Computed values

1. MgNiO<sub>2</sub> [I4<sub>1</sub>/amd]: r²SCAN+U V/N 9.2 Å³ per atom
2. Nb<sub>3</sub>Sb [Pm-3n], uniaxially strained by -1.2% along [001]: DFT-PBEsol V/N 17.9 Å³ per atom [lab value: unstrained Nb3Sb (Pm-3n): volume = 18.24 Å³/atom (diffraction)]